Simulation summary

Within PBEsol, GeSi3 in P-4m2 (at 1 GPa) is found to have a calculated minimum vertical band gap of 0.496 eV.
Within QSGW, xenon in Im-3m is found to have a calculated minimum vertical band gap of 10.39 eV and an optical transition energy (median) of 14.26 eV. As measured, Xe (Fm-3m) has a band gap of 9.3 eV (exciton series limit in absorption and reflection).
Within MS1, SnTiBa2O6 in Fm-3m is found to have a calculated minimum vertical band gap of 3.252 eV.
a (110)-oriented barium bismuth oxyborate surface in C2/m (9.5 Å thin film) was studied in HSE03, where its calculated minimum vertical band gap equals 3.575 eV.
germanium diarsenide in Pbam was studied in HSE06+D3(BJ), where its calculated minimum vertical band gap equals 1.290 eV and its mh* (harmonic average over directions) equals 0.411 m_0. When it is measured, the band gap is 1.06 eV (orthorhombic GeAs2 type).
In4SeS3 in Cm (under biaxial strain of -1% in the (100) plane) was studied in HSE06+D3(BJ), where its calculated minimum vertical band gap equals 1.684 eV, its strain energy equals 1.616 meV per atom and its average in-plane stress (tensile positive) equals -1.008 GPa.
Within GW (G₀W₀@PBEsol), rhombohedral sulphur in R-3 (ε_biax = -2.25% in the (11-20) plane, all other strains zero) is found to have a calculated minimum vertical band gap of 3.754 eV and an optical transition energy (median) of 7.632 eV.
Within HSE06, rock-salt CsF in Fm-3m is found to have a calculated minimum vertical band gap of 7.545 eV.
Within r2SCAN+D3(BJ), Li3K2I5 in C2/m (applied [001]–[010] shear of +5.4%) is found to have a calculated minimum vertical band gap of 4.711 eV.
a (100)-oriented Hg4CdSeTe4 surface in Imm2 (9.1 Å thin film) was studied in PBEsol, where its calculated minimum vertical band gap equals 0.602 eV.
C12H6Se6 in C2/c (at a pressure of 6 GPa) was studied in rVV10, where its calculated minimum vertical band gap equals 0.489 eV.
The (100) surface of Al2PAs in Pmn21 (9.8 Å film) was studied in HSE06, where its calculated minimum vertical band gap equals 2.581 eV.
Within GW (G₀W₀@r2SCAN), Sb4S4I3Cl in Cm is found to have a calculated minimum vertical band gap of 1.688 eV.
sodium hexafluoroantimonate(V) in R-3 was studied in PBEsol+D3(BJ), where its calculated minimum vertical band gap equals 5.349 eV.
Within WC, Cd2SiO4 in I4/mmm is found to have a calculated minimum vertical band gap of 1.896 eV.
Within LDA (VWN), PtZrGe in F-43m (under biaxial strain of -1.5% in the (001) plane) is found to have a calculated minimum vertical band gap of 1.726 eV.
Zn2HgTe3 in Imm2 was studied in HSE06, where its calculated minimum vertical band gap equals 1.331 eV.
Within r2SCAN-L, Ag2RbF3 in Immm (using the RbNa2F3 cell parameters) is found to have a calculated minimum vertical band gap of 1.437 eV.
CsLiZrF6 in P312 (+3% biaxial strain in the (0001) plane) was studied in HSE06, where its calculated minimum vertical band gap equals 9.113 eV, its mh* (harmonic average over directions) equals 2.553 m_0, its strain energy equals 3.982 meV per atom and its average in-plane stress (tensile positive) equals 1.314 GPa.
Within HISS, YLuPBiO8 in I-4m2 is found to have a calculated minimum vertical band gap of 3.823 eV.
Within HSE06, Ga3Sr3Ge2SbO14 in P321 (ε_biax = +3% in the (0001) plane, all other strains zero) is found to have a calculated minimum vertical band gap of 4.812 eV.
Within vdW-DF-C09, GaBP2 in R3m is found to have a calculated minimum vertical band gap of 0.751 eV.
Within PBEsol, AlB2N3 in Imm2 is found to have a calculated minimum vertical band gap of 3.116 eV.
RhAsS in P213 was studied in DD-RSH-CAM+SOC, where its calculated minimum vertical band gap equals 2.052 eV.